{"formula": "LaPdSi3", "sg": "I4mm", "xc": "PBEsol with the coupling to phonons", "linear specific heat coefficient [mJ/(mol K²)]": 4.68}
{"formula": "O6Sr2TeZr", "sg": "R-3", "xc": "r²SCAN", "density ρ [g/cm^3]": 5.63, "energy above the convex hull of competing phases [meV atom⁻¹]": 165, "cohesive energy (E_coh) [eV per atom]": 5.54}
{"formula": "Pt3Zr", "sg": "P63/mmc", "case": "cell parameters taken from ZrNi3", "xc": "PW91", "remark": "doubtful", "N(E) within ~0.2 eV of E_F [states/eV per atom]": 0.116}
{"formula": "Sb4Th3U2", "sg": "P63/mcm", "xc": "r2SCAN+rVV10", "density ρ [g/cm^3]": 10.86, "energy above the convex hull of competing phases [meV atom⁻¹]": 67, "cohesive energy (E_coh) [eV per atom]": 5.50}
{"formula": "F6HfPb", "sg": "Fm-3m", "xc": "HSE06", "computed band gap [eV]": 7.08}
{"formula": "perovskite CMgNi3", "case": "(001) plane strained biaxially by +2%", "xc": "GGA-PBEsol", "mean atomic volume [Å³ per atom]": 11.0}
{"formula": "AgO3Ta", "sg": "Im-3", "xc": "r²SCAN", "mean atomic volume [Å³ per atom]": 12.1, "experimental value": "AgO3Ta (R3c): volume = 12.10 Å³/atom (diffraction)"}
{"formula": "CdZn2Se2Te", "sg": "P3m1", "xc": "PBE0", "computed smallest valence-to-conduction band gap at the same k-point [eV]": 2.238}